Simulation summary

DFT-HSE06 run on MoZn2Al (P4/mmm, no. 123), +3% shear strain between [100] and [001] finished: calculated band gap = 0.0 eV
DFT-HSE06 run on In2Si2O7 (C2/m) finished: calculated band gap = 4.8 eV
DFT-HSE06 run on Sr2VMoO6 (Cmmm) finished: calculated band gap = 0.6 eV
DFT-HSE06 run on In4AlAs4Sb (R3m, no. 160) finished: calculated band gap = 0.0 eV
DFT-HSE06 run on C5H5AgN2O2 (P21/c, no. 14) finished: calculated band gap = 5.1 eV
DFT-HSE06 run on CsNiPaTe3 (P21/m, no. 11) finished: calculated band gap = 0.8 eV
DFT-r2SCAN run on RuRh2PtGa4 (R-3m) finished: calculated band gap = 0.0 eV
WC run on Ti2MoSn (Ama2, no. 40) finished: calculated band gap = 0.0 eV
DFT-HSE06 run on BaPaMoO6 (P-31c, no. 163) finished: calculated band gap = 1.6 eV
v2-sregTM run on Ga3AlP2As2 (Fmm2) finished: calculated band gap = 1.4 eV
DFT-HSE06 run on Ge2ClF4 (P1, no. 1) finished: calculated band gap = 5.0 eV
DFT-HSE06 run on KCrSnS4 (Pm, no. 6) finished: calculated band gap = 2.0 eV
DFT-HSE06 run on Pd3Pb2Se2 (R-3m) finished: calculated band gap = 0.0 eV
HISS run on W3MoS2Se6 (P3m1), +0.75% biaxial strain in the (0001) plane finished: calculated band gap = 0.8 eV
DD-RSH-CAM+SOC run on Zn2Ge2P2SbAs (P1), +2.4% biaxial strain in the (001) plane, other dimensions held finished: calculated band gap = 0.8 eV
HSEsol run on CrAu5 (Cmmm, no. 65), -0.75% biaxial strain in the (001) plane finished: calculated band gap = 0.0 eV
GW (G0W0@r2SCAN) run on SnSe2 (R-3m, no. 166) finished: calculated band gap = 1.1 eV; vs measured: SnSe2 (P-3m1): band gap = 1.0 eV
r2SCAN+rVV10 run on Pa2PI2 (P-3m1, no. 164) finished: calculated band gap = 0.0 eV
revM11 run on YScIn2N4 (P4/mmm), +2.4% biaxial strain in the (001) plane (remark: doubtful) finished: calculated band gap = 5.3 eV
DFT-HSE06 run on Ca2Zn4AlSi3 (C222) finished: calculated band gap = 0.0 eV
DFT-HSE06 run on CuScS2 (P3m1, no. 156) finished: calculated band gap = 1.9 eV; vs measured: band gap = 2.05 eV (powder, diffuse reflection spectroscopy)
r2SCAN+U run on franklinite (ZnFe2O4) finished: calculated band gap = 1.9 eV; vs measured: optical gap = 1.9 eV (spinel, indirect)
DFT-HSE06 run on Ca3PbSe4 (Pm-3m, no. 221) finished: calculated band gap = 1.4 eV
DFT-HSE06 run on Pd5Zn2Si (Pbam, no. 55) finished: calculated band gap = 0.0 eV
DFT-r2SCAN run on Li4Cd (C2/m, no. 12) finished: calculated band gap = 0.0 eV
DFT-HSE06 run on TlBiOSe (P4/nmm) finished: calculated band gap = 0.8 eV
r2SCAN+U run on Na2CuGaF7 (C2/c, no. 15) finished: calculated band gap = 2.8 eV
PBEsol0+SOC run on LaAsO3 (R3m, no. 160) finished: calculated band gap = 6.0 eV
DFT-HSE06 run on As2TeO8 (Cc) finished: calculated band gap = 3.5 eV
optPBE-vdW run on TaAs (I41md, no. 109), -1% uniaxial strain along [100] finished: calculated band gap = 0.0 eV
DFT-r2SCAN run on Y2Zn2Al, (100) film, about 10 Å thick (on the ordered crystal's own axes), with La for the outermost Y finished: calculated band gap = 0.0 eV
r2SCAN+rVV10 run on AlSnAsO4 (Pnnm), no spin finished: calculated band gap = 1.9 eV